Ca4 In1 P6 Rh6 in #229 was studied in PBEsol, quasi-harmonic to first order, at constant pressure, with the electrons' part, if any, where its heat capacity at constant pressure at 300 K by PBEsol equals 394 J/(mol K). perovskite potassium magnesium trifluoride (KMgF3) in #221 was studied in r2SCAN, quasi-harmonic to first order, at constant pressure, with the electrons' part, if any, where its C_P (r²SCAN, T = 300 K) equals 110.0 J/(mol K). As2 In3 N1 in #119 was studied in DFT-PBEsol, where its lowest zone-centre optic mode frequency (negative when imaginary) equals 39.33 1/cm, its isotropically averaged linear thermal expansion coefficient (TEC) at 300 K equals 5.255 ×10⁻⁶ K⁻¹, its mode-averaged Grüneisen parameter at T = 300 K equals 0.692, its heat capacity at constant pressure (300 K) equals 138.12 J/(mol K) and its entropy at 298.15 K equals 209.76 J/(mol K). When CaS (Fm-3m) at ambient pressure is measured, the linear thermal expansion coefficient is 14.7 10⁻⁶/K (273 to 1123 K), the heat capacity is 47.4 J/(mol K) (300 K) and the standard entropy is 13.5 cal/(mol K) (crystalline solid, 298.15 K, low-temperature calorimetry). rock-salt calcium sulphide (CaS) (at 4 GPa) was studied in DFT-PBEsol, where its isotropically averaged linear thermal expansion coefficient (TEC) at 300 K equals 10.24 ×10⁻⁶ K⁻¹, its mode-averaged Grüneisen parameter at T = 300 K equals 1.344, its heat capacity at constant pressure (300 K) equals 45.86 J/(mol K) and its entropy at 298.15 K equals 52.22 J/(mol K). Within r2SCAN, harmonic, at constant volume, Heusler GdAg2In is found to have a lattice specific heat at 298 K in the harmonic approximation (r2SCAN) of 98.0 J/(mol K). Within r2SCAN, quasi-harmonic to first order, at constant pressure, with the electrons' part, if any, Mo2 P3 in #187 is found to have a C_P (r²SCAN, T = 300 K) of 104.5 J/(mol K). As measured, Pd4 Se1 (P-421c) has a heat capacity of 137 J/(mol K) (298.15 K, calorimetry). Within a learned potential, harmonic, at constant volume, on a structure that the potential relaxed and DFT didn't, Pd4 Se1 in #63 is found to have a harmonic vibrational heat capacity at T = 298 K using a machine-learning force field (MLFF) of 119.0 J/(mol K). Experimentally, RbBr (Fm-3m) has a linear thermal expansion coefficient of 36.98 10⁻⁶/K (rock-salt, single crystal, 270 K, interferometry), a Grüneisen parameter of 1.46 (NaCl structure, high-temperature limit), a heat capacity of 53.03 J/(mol K) (298 K) and a standard entropy of 108.3 J/(mol K) (298.2 K, heat capacity integration). rock-salt RbBr in Fm-3m was studied in DFT-PBE, where its isotropically averaged linear thermal expansion coefficient (TEC) at 300 K equals 43.98 ×10⁻⁶ K⁻¹, its mode-averaged Grüneisen parameter at T = 300 K equals 1.651, its heat capacity at constant pressure (300 K) equals 52.70 J/(mol K) and its entropy at 298.15 K equals 111.62 J/(mol K). In the lab, KAlSiO4 (kaliophilite) shows a heat capacity of 119.8 J/(mol K) (298 K). Within a learned potential, harmonic, at constant volume, on a structure that the potential relaxed and DFT didn't, KAlSiO4 in I-4 is found to have a harmonic vibrational heat capacity at T = 298 K using a machine-learning force field (MLFF) of 117.6 J/(mol K). half-Heusler NbIrGe in F-43m (element: Ge) was studied in PBEsol, harmonic, where its edge ratio ν_high/ν_low of the lowest-frequency vibrational band gap calculated with PBEsol (1 if no gap opens) equals 1.05, its PBEsol zero-point energy equals 34.1 meV atom⁻¹, its S_vib (298 K, PBEsol) equals 91.2 J/(mol K), its average Ge vibrational frequency (PBEsol) equals 189 1/cm, its mean force constant of Ge (PBEsol) equals 162 N/m and its single-axis r.m.s. vibration amplitude of germanium at 0 K calculated with the PBEsol functional equals 0.0367 angstrom. Within PBEsol, harmonic, at constant volume, C1 Ti7 in #160 is found to have a harmonic lattice specific heat at 298 K computed with the PBEsol functional of 171.2 J/(mol K). Ru4 Si3 Ti1 in #229 was studied in DFT-PBEsol, where its isotropically averaged linear thermal expansion coefficient (TEC) at 300 K equals 7.920 ×10⁻⁶ K⁻¹, its mode-averaged Grüneisen parameter at T = 300 K equals 2.275, its heat capacity at constant pressure (300 K) equals 178.88 J/(mol K) and its entropy at 298.15 K equals 190.00 J/(mol K). Within harmonic phonons (r2SCAN+U, with PBE+U's Born charges), Cr1 F1 Li2 O2 in #164 is found to have a phonon heat capacity at 298 K in the harmonic approximation (r2SCAN+U) of 113.4 J/(mol K). Within PET-OMAD-S (machine-learned potential), Cd1 F8 Pb3 in #221 is found to have an isotropically averaged linear thermal expansion coefficient (TEC) at 300 K of 26.50 ×10⁻⁶ K⁻¹, a mode-averaged Grüneisen parameter at T = 300 K of 2.646, a heat capacity at constant pressure (300 K) of 298.7 J/(mol K) and an entropy at 298.15 K of 423.4 J/(mol K). Ba2 Ge1 Si2 Zn1 in #44 was studied in PET-OMAD, harmonic (on a structure that the potential relaxed and DFT didn't), where its MLIP ratio of the top to the bottom of the first phonon gap (1 if gapless) equals 1.05, its E_ZP (ML potential) equals 26.9 meV atom⁻¹, its S_vib (298 K, MLIP) equals 237.0 J/(mol K) and its harmonic vibrational heat capacity at T = 298 K using a machine-learning force field (MLFF) equals 141.6 J/(mol K). hcp technetium (Tc) in #194 was studied in DFT-PBEsol, where its entropy at 298.15 K equals 32.53 J/(mol K). Mo1 Ni1 Ru2 in #187 was studied in PET-OMAD-S (machine-learned potential), where its entropy at 298.15 K equals 125.28 J/(mol K). Within PET-MAD, harmonic (on a structure that the potential relaxed and DFT didn't), TiVH3 in P4/nmm (element: H) is found to have a MLIP ratio of the top to the bottom of the first phonon gap (1 if gapless) of 3.24, an E_ZP (ML potential) of 158.5 meV atom⁻¹, a S_vib (298 K, MLIP) of 52.0 J/(mol K), a harmonic vibrational heat capacity at T = 298 K using a machine-learning force field (MLFF) of 51.5 J/(mol K), a H-projected average phonon frequency ⟨ω⟩ (ML potential) of 1263 1/cm and an rms displacement of H along one axis at 298 K from a machine-learned potential of 0.126 angstrom. BeHgS2 in P-4m2 was studied in PET-OMAD-S (machine-learned potential), where its lowest zone-centre optic mode frequency (negative when imaginary) equals 65.57 1/cm, its isotropically averaged linear thermal expansion coefficient (TEC) at 300 K equals 6.984 ×10⁻⁶ K⁻¹, its mode-averaged Grüneisen parameter at T = 300 K equals 0.832, its heat capacity at constant pressure (300 K) equals 85.60 J/(mol K) and its entropy at 298.15 K equals 116.44 J/(mol K). As measured, CoS2 (Pa-3) has a band gap of 0 eV (a metal, no gap) and a Sommerfeld coefficient of 21 mJ/(mol K²) (from the heat capacity, on a single crystal). Within PBEsol+DMFT at 600 K with a fixed double counting, paramagnetic, CoS2 in Pa-3 is found to have a charge gap of the paramagnetic DMFT solution of 0.0 eV, a DFT+DMFT mass enhancement factor of 2.7, a Sommerfeld coefficient γ per formula unit from DMFT of 17.3 mJ/(mol K²), a largest equal-time local moment along one axis in DMFT of 1.53 μ_B and a max. long-lived local moment m_z (DMFT, PM phase) of 0.8 μ_B. B2 RuHf was studied in DFT-PBEsol, where its isotropically averaged linear thermal expansion coefficient (TEC) at 300 K equals 6.211 ×10⁻⁶ K⁻¹, its mode-averaged Grüneisen parameter at T = 300 K equals 1.665, its heat capacity at constant pressure (300 K) equals 48.22 J/(mol K) and its entropy at 298.15 K equals 67.64 J/(mol K). TiAlN2 in I-42d was studied in DFT-PBEsol, where its lowest zone-centre optic mode frequency (negative when imaginary) equals 126.2 1/cm, its isotropically averaged linear thermal expansion coefficient (TEC) at 300 K equals 3.667 ×10⁻⁶ K⁻¹, its mode-averaged Grüneisen parameter at T = 300 K equals 0.829, its heat capacity at constant pressure (300 K) equals 72.44 J/(mol K) and its entropy at 298.15 K equals 59.92 J/(mol K). InSbSe2 in R3m was studied in a learned potential, harmonic, on a structure that the potential relaxed and DFT didn't, where its MLIP ratio of the top to the bottom of the first phonon gap (1 if gapless) equals 1, its E_ZP (ML potential) equals 16.7 meV atom⁻¹ and its S_vib (298 K, MLIP) equals 195.6 J/(mol K). Experimentally, SrS (Fm-3m) has a linear thermal expansion coefficient of 14 10⁻⁶/K (rock salt, 298 K), a heat capacity of 48.6 J/(mol K) (cubic) and a standard entropy of 68.2 J/(mol K) (cubic, 298 K). Within DFT-PBE, rock-salt strontium sulphide (SrS) is found to have an isotropically averaged linear thermal expansion coefficient (TEC) at 300 K of 14.48 ×10⁻⁶ K⁻¹, a mode-averaged Grüneisen parameter at T = 300 K of 1.491, a heat capacity at constant pressure (300 K) of 48.40 J/(mol K) and an entropy at 298.15 K of 69.88 J/(mol K). Within PBEsol, quasi-harmonic to first order, at constant pressure, with the electrons' part, if any, Ca1 Pb1 Sr1 in #62 is found to have a heat capacity at constant pressure at 300 K by PBEsol of 74.7 J/(mol K). Cu2 Li2 Na2 Se3 in #71 (temperature: 300) was studied in self-consistent phonons (a learned potential corrected by r2SCAN, on DFT's structure as the potential relaxed it when warm), where its S_vib (300 K, SCPH, r2SCAN-corrected MLIP) equals 310.5 J/(mol K) and its onset temperature of phonon stability (SCPH, ML potential corrected to r²SCAN) equals 0.0 K. Within PET-OMAD-S (machine-learned potential), ordered GaP0.5Sb0.5 in #122 is found to have a lowest zone-centre optic mode frequency (negative when imaginary) of 68.22 1/cm, an isotropically averaged linear thermal expansion coefficient (TEC) at 300 K of 5.742 ×10⁻⁶ K⁻¹, a mode-averaged Grüneisen parameter at T = 300 K of 0.679, a heat capacity at constant pressure (300 K) of 46.02 J/(mol K) and an entropy at 298.15 K of 65.78 J/(mol K). Co1 H3 O3 in #161 was studied in r2SCAN+U+rVV10, harmonic, at constant volume, where its phonon heat capacity at 298 K in the harmonic approximation (r2SCAN+U) equals 83.3 J/(mol K). Ru2 Si2 Yb1 in #139 was studied in PBEsol, quasi-harmonic to first order, at constant pressure, with the electrons' part, if any, where its heat capacity at constant pressure at 300 K by PBEsol equals 115.5 J/(mol K). C3 Hf2 Zr1 in #71 was studied in PET-OMAD-S (machine-learned potential), where its lowest zone-centre optic mode frequency (negative when imaginary) equals 134.4 1/cm, its isotropically averaged linear thermal expansion coefficient (TEC) at 300 K equals 5.812 ×10⁻⁶ K⁻¹, its mode-averaged Grüneisen parameter at T = 300 K equals 1.522, its heat capacity at constant pressure (300 K) equals 115.80 J/(mol K) and its entropy at 298.15 K equals 120.36 J/(mol K). Within DFT-PBE, ordered Mg0.5Zn0.5O in #123 is found to have an isotropically averaged linear thermal expansion coefficient (TEC) at 300 K of 13.43 ×10⁻⁶ K⁻¹, a mode-averaged Grüneisen parameter at T = 300 K of 1.868, a heat capacity at constant pressure (300 K) of 41.96 J/(mol K) and an entropy at 298.15 K of 39.42 J/(mol K). RuRhSb2 in P21/m (element: Sb) was studied in r2SCAN, harmonic, at constant volume, where its lattice specific heat at 298 K in the harmonic approximation (r2SCAN) equals 94.8 J/(mol K).